Br1 Mg1 Te1 (P2/m) by r²SCAN+rVV10 -> density 4.60 g/cm³, energy above competing phases 89 meV/atom, cohesive energy 3.06 eV/atom
pyrite-type PtSb<sub>2</sub>, element: Sb by r²SCAN+rVV10, harmonic -> root-mean-square displacement of Sb along one axis at 298 K by r2SCAN with dispersion forces 0.066 Å
Ca2PdSi (R3m) by r²SCAN+rVV10 (remark: metallic, and in good metals electrons carry most of the heat) -> bulk over shear modulus 2.20, longitudinal sound speed 3.94 km/s, transverse sound speed 2.10 km/s, mean sound speed 2.35 km/s, Debye temperature 229 K, minimum lattice thermal conductivity 0.49 W/(m K)
Y<sub>3</sub>Al<sub>5</sub>O<sub>12</sub> (yttrium aluminum oxide) (Pm) by HSE -> theoretical least direct gap 6.75 eV, theoretical band gap with spin-orbit coupling 6.75 eV; vs observed: Y3Al5O12 (Ia-3d): band gap = 8.0 eV; Y3Al5O12 (garnet, Ia-3d): band gap = 6.5 eV (298 K)
VNi<sub>14</sub>Ga intermetallic (P4/mmm) by r²SCAN -> states at the Fermi level 1.07 per eV per atom
Zn<sub>2</sub>GaV<sub>3</sub>O<sub>8</sub> (zinc gallium vanadium oxide) (R-3) by r²SCAN+U -> Neel temperature 45 K, mean field temperature 76 K, Curie Weiss temperature 46 K, magnon bandwidth 31 meV, fastest magnon speed 2.8 km/s, slowest magnon speed 1.9 km/s
Ag1 O7 Se2 Ta1 (Cmcm), mobile electrons by HSE06 with spin–orbit coupling -> Seebeck coefficient at 900 K (doping 1e+18 per cm³) -754 μV/K, Seebeck coefficient at 900 K (doping 1e+19 per cm³) -556 μV/K, Seebeck coefficient at 900 K (doping 1e+20 per cm³) -358 μV/K, Seebeck coefficient at 900 K (doping 1e+21 per cm³) -169 μV/K
La<sub>2</sub>ScAlO<sub>6</sub> (lanthanum scandium aluminum oxide) (P2<sub>1</sub>/c) by a fit to the RPA's screening (on r²SCAN's bands) -> inverse range of the screening 1.46 Å⁻¹